ordered Hf0.75Zr0.25O2 (space group No. 111)
functional: r2SCAN, harmonic, at constant volume
harmonic heat capacity at 298 K by r2SCAN: 56.7 J/(mol K)

Ag2AlInTe4 (space group No. 82)
functional: r2SCAN+rVV10, harmonic, at constant volume
harmonic heat capacity at 298 K by r2SCAN: 191.2 J/(mol K)

tetragonal Si2Y
functional: r2SCAN, harmonic, at constant volume
harmonic heat capacity at 298 K by r2SCAN: 67.2 J/(mol K)

Hf2ZrIrN (space group Cmcm)
functional: r2SCAN, harmonic, at constant volume
harmonic heat capacity at 298 K by r2SCAN: 112.5 J/(mol K)

Ga3NiY4 (space group No. 25)
functional: r2SCAN, harmonic, at constant volume
harmonic heat capacity at 298 K by r2SCAN: 192.8 J/(mol K)

CdSSn (space group No. 11)
functional: r2SCAN+rVV10, harmonic, at constant volume
harmonic heat capacity at 298 K by r2SCAN: 72.3 J/(mol K)

β-B2HfO5
functional: r2SCAN, harmonic, at constant volume
harmonic heat capacity at 298 K by r2SCAN: 108.8 J/(mol K)

Al3Ba3N5 (space group No. 2)
functional: r2SCAN, harmonic, at constant volume
harmonic heat capacity at 298 K by r2SCAN: 210 J/(mol K)

SmAg2Ge2 (space group I4/mmm)
functional: r2SCAN, harmonic, at constant volume
harmonic heat capacity at 298 K by r2SCAN: 120.5 J/(mol K)
observed: heat capacity = 122 J/(mol K) (single crystal, 300 K, calorimetry)

PtSc2Zn (space group No. 225)
functional: r2SCAN, harmonic, at constant volume
harmonic heat capacity at 298 K by r2SCAN: 94.8 J/(mol K)

Ga4As3P (space group P-43m)
functional: r2SCAN+rVV10, harmonic, at constant volume
harmonic heat capacity at 298 K by r2SCAN: 182.4 J/(mol K)

AuBa2LaO6 (space group No. 12), element: Au
functional: r2SCAN, harmonic, at constant volume
harmonic heat capacity at 298 K by r2SCAN: 208 J/(mol K)